DFT results

When SrP2Se6 in No. 4 is calculated with DFT-r2SCAN, the volume is 28 Å³/atom.
We ran DFT-r2SCAN on TaRhNi4 in F-43m (-1% biaxial strain in the (111) plane) and found that its volume is 12 Å³/atom.
We ran DFT-PBEsol on Rb6GaBAs4 in No. 5 and found that its volume is 37 Å³/atom.
When inverse spinel magnesium gallate in No. 74 is calculated with DFT-r2SCAN, the volume is 10 Å³/atom.
When BaSrRuO4 in I4mm is calculated with DFT-r2SCAN, the volume is 15 Å³/atom.
We ran PET-MAD-S 1.6 (machine-learned potential) on zinc telluride in No. 181 and found that its volume is 26 Å³/atom. Experimentally, ZnTe (F-43m) has a volume of 28.22 Å³/atom (diffraction).
We ran optB88-vdW on WMnFeAl in F-43m (-1% biaxial strain in the (001) plane) and found that its volume is 12 Å³/atom.
When LaScPd5Si2 in No. 123 is calculated with DFT-r2SCAN, the volume is 17 Å³/atom.
We ran r²SCAN+rVV10 on SrYbI4 in P2/m and found that its volume is 42 Å³/atom.
We ran r²SCAN+rVV10 on L21 Cu2ZrIn and found that its volume is 16 Å³/atom. In the lab, it shows a volume of 16.15 Å³/atom (diffraction).
When ScZrPd6 in P63/mmc is calculated with DFT-r2SCAN, the volume is 16 Å³/atom.
We ran MACE-MPA-0 (machine-learned potential) on YLuPdZnO6 in R3 and found that its volume is 12 Å³/atom.
When Fe(HSO4)(SO4) in No. 1 is calculated with r²SCAN+U+rVV10, the volume is 12 Å³/atom.
When NiSeCl in Pmmn is calculated with r²SCAN+rVV10, the volume is 19 Å³/atom.
We ran HSE06+D3 on chalcopyrite silver gallium telluride and found that its volume is 29 Å³/atom. When AgGaTe2 (I-42d) is measured, the volume is 29.51 Å³/atom (diffraction).
When zinc silicon nitride in No. 166 (uniaxial strain ε = +0.8% along [0001]) is calculated with DFT-PBEsol, the volume is 9 Å³/atom.
When Sc6SnSe5 in No. 12 is calculated with DFT-r2SCAN, the volume is 21 Å³/atom.
When C8H8BrNO2 in No. 4 (1 GPa) is calculated with rVV10, the volume is 10 Å³/atom. Experiment gives C8H8BrNO2 (P21) at ambient pressure a volume of 10.97 Å³/atom (296 K, diffraction).
When CsCeSiS4 in Pnma is calculated with r²SCAN+rVV10, the volume is 27 Å³/atom.
When Cu2HgSiS2Te2 in Fmm2 is calculated with PET-MAD-S 1.6 (machine-learned potential), the volume is 24 Å³/atom.
We ran HISS on TaRu3In2 in No. 123 and found that its volume is 16 Å³/atom.
When TaZnAl2 in No. 119 is calculated with PET-OMat-S (machine-learned potential), the volume is 16 Å³/atom.
We ran DFT-r2SCAN on Hf3Ir5 in Cmmm and found that its volume is 16 Å³/atom.
We ran SCAN on Cs2SnCl2At2 in No. 139 (2 GPa) and found that its volume is 39 Å³/atom.
We ran rVV10 on Bi4S4Br2ICl in No. 42 (remark: doubtful: it relaxed to a cell whose proportions differ from the given one's by over 8%) and found that its volume is 32 Å³/atom.
We ran r²SCAN+rVV10 on ilmenite-type potassium metaantimonate and found that its volume is 15 Å³/atom. Experiment gives KSbO3 (R-3) a volume of 15.11 Å³/atom (diffraction).
We ran DFT (LDA) on V2Fe in P-3m1 and found that its volume is 11 Å³/atom.
When K2RuTe3O12 in No. 166 is calculated with DFT-r2SCAN, the volume is 14 Å³/atom.
When Sc2MgAu3 in No. 123 is calculated with DFT-r2SCAN, the volume is 19 Å³/atom.
When Mg2Co2Ga3 in No. 12 (-2% equibiaxial strain in (001)) is calculated with PET-OMat-S (machine-learned potential), the volume is 15 Å³/atom.
We ran DFT-r2SCAN on TiTa2W3N6 in P3m1 and found that its volume is 10 Å³/atom.
When FePd in P4/mmm is calculated with DFT-r2SCAN, the volume is 14 Å³/atom.